{"formula": "rhombohedral sodium lutetium sulfide (NaLuS2)", "sg": "R-3m", "measured": "volume 21.49 Å³/atom (293 K, diffraction)", "xc": "AM05", "volume [Å³/atom]": 21}
{"formula": "tetragonal intermetallic MoNi5Cu2", "sg": "I4/mmm", "xc": "DFT (r2SCAN)", "K0 [GPa]": 216}
{"formula": "tetragonal Zn2SiTe4", "sg": "I-42m", "xc": "HSE06 + SOC", "undoped a-axis Seebeck coefficient at 900 K [uV/K]": -14, "Seebeck tensor component Scc at 900 K without doping [uV/K]": 44}
{"formula": "hexagonal BN(0001)/monoclinic ZnSiO3(110) junction", "xc": "r2SCAN+rVV10", "work of separation (WoS) [J/m²]": 0.42, "shortest interatomic distance across the interface [Å]": 1.56, "interface dipole [eV]": 0.09}
{"formula": "monoclinic Y4SnSbTe2", "sg": "P2/m", "case": "119Sn Mössbauer resonance", "xc": "r2SCAN+rVV10", "Sn isomer shift relative to CaSnO3 or SnO2 [mm/s]": 1.85, "Mössbauer quadrupole splitting of tin [mm/s]": -0.09, "EFG tensor eigenvalue Vzz for Sn [×10²¹ V/m²]": 1.13, "asymmetry parameter of the electric field gradient at Sn": 0.22}
{"formula": "tetragonal intermetallic Cu5Al4", "sg": "I4/mmm", "xc": "PET-MAD-S 1.6 (machine-learned potential)", "formation enthalpy [eV/atom]": -0.2}
{"formula": "trigonal In3Al3Sb2As4", "sg": "P3m1", "case": "at 4 GPa", "xc": "DFT (r2SCAN)", "lowest zone-center optical phonon frequency (negative if imaginary) [cm-1]": 29.24}
{"formula": "a-Fe–W–Nb–P (59 at.% Fe, 11 at.% W, 7 at.% Nb and 23 at.% P)", "xc": "DFT (r2SCAN)", "remark": "a learned potential made the glass; this method failed its lab check", "lattice thermal conductivity at 300 K [W m⁻¹ K⁻¹]": 0.62}